{"formula": "ZnSiP", "sg": "C2/m", "xc": "r2SCAN + spin-orbit coupling", "remark": "The undoped crystal's own electrons and holes change the coefficient by 10 μV/K or more up to 10¹⁹ per cm³ at 300 K, up to 10²⁰ at 600 K and up to 10²⁰ at 900 K, and the second set's often at heavier doping and lower temperature too. Those values, of which some even have their sign reversed, hang on the overlap, and on giving electrons and holes the same relaxation time. r2SCAN can close a real gap. HSE06 gives these bands a gap of 0.37 eV", "σ3/τ (undoped, 300 K) [×10¹⁸ per Ω m s]": 0.25, "σ3/τ (undoped, 600 K) [×10¹⁸ per Ω m s]": 0.75, "σ3/τ (undoped, 900 K) [×10¹⁸ per Ω m s]": 2.0}
{"formula": "tetragonal LaRu2P2", "sg": "I4/mmm, no. 139", "xc": "PET-OMat-S (machine-learned potential)", "lowest zone-centre optic mode frequency (negative when imaginary) [1/cm]": 80.66}
{"formula": "orthorhombic ZrWB2", "sg": "Amm2, no. 38", "xc": "r2SCAN", "calculated bandgap [eV]": 0.0}
{"formula": "orthorhombic LaPd5Sn2", "sg": "Immm, no. 71", "xc": "r2SCAN", "imaginary part of the interband dielectric function at 0.5 eV": 80, "imaginary part of the interband dielectric function at 0.75 eV": 45, "imaginary part of the interband dielectric function at 1 eV": 37, "imaginary part of the interband dielectric function at 1.25 eV": 29, "imaginary part of the interband dielectric function at 1.5 eV": 22, "imaginary part of the interband dielectric function at 2 eV": 18}
{"formula": "film of HfRu(110) on TiAl3(101)", "xc": "r2SCAN+rVV10", "ideal work of separation (W_sep) [J/m2]": 3.90, "shortest distance across the interface [Å]": 2.43, "ΔΦ (film relative to the substrate) [eV]": -0.0184}
{"formula": "orthorhombic Cu2HgSiSe2S2", "sg": "Fmm2, no. 42", "xc": "r2SCAN", "valence-band separation Ev1 − Ev2 [eV]": 0.00}
{"formula": "Y2ScAu3O6", "sg": "C2/m", "xc": "MACE-MPA-0 (machine-learned potential)", "cell volume per atom [Å^3/atom]": 16}
{"formula": "trigonal TlHgGaF6", "sg": "P312, no. 149", "case": "antisite Ga on the Hg sublattice, growth conditions most conducive to defect formation", "xc": "r2SCAN with HSE06 band edges", "remark": "further charges may be stable", "energy of formation for net charge +1 with the electron chemical potential at the VBM [eV]": -1.27, "energy of formation for net charge 0 with the electron chemical potential at the VBM [eV]": 0.57}
{"formula": "tetragonal YZr2Cu", "sg": "P4mm, no. 99", "xc": "r2SCAN", "principal EFG component Vzz at the Y site [×10²¹ V/m²]": -7.44, "ηQ(Y)": 0.00, "principal EFG component Vzz at the Cu site [×10²¹ V/m²]": -2.20, "ηQ(Cu)": 0.00, "absolute value of the nuclear quadrupole coupling constant of copper [MHz]": 11.7, "maximum copper nuclear quadrupole resonance (NQR) frequency [MHz]": 5.85}
{"formula": "cubic tantalum carbide", "xc": "WC", "cell volume per atom [Å^3/atom]": 11, "experiment": "volume = 11.04 Å³/atom (diffraction)"}
{"formula": "(001) tetragonal AgInSnSe4 surface", "sg": "I-4, no. 82", "xc": "r2SCAN+rVV10", "remark": "may be polar", "surface energy σ [J/m2]": 0.5}
{"formula": "orthorhombic Ni2InSn", "sg": "Pmm2, no. 25", "xc": "r2SCAN", "cell volume per atom [Å^3/atom]": 17}